Values from experiment

formula & method & unit cell volume [Å³] \\
\hline
Lu2C3N6 (R-3c, hexagonal axes, Z = 6, 293 K, diffraction) & experiment & 999 \\
Yb2Cu4As3 (P-62m, 36 atoms per cell, diffraction) & experiment & 615 \\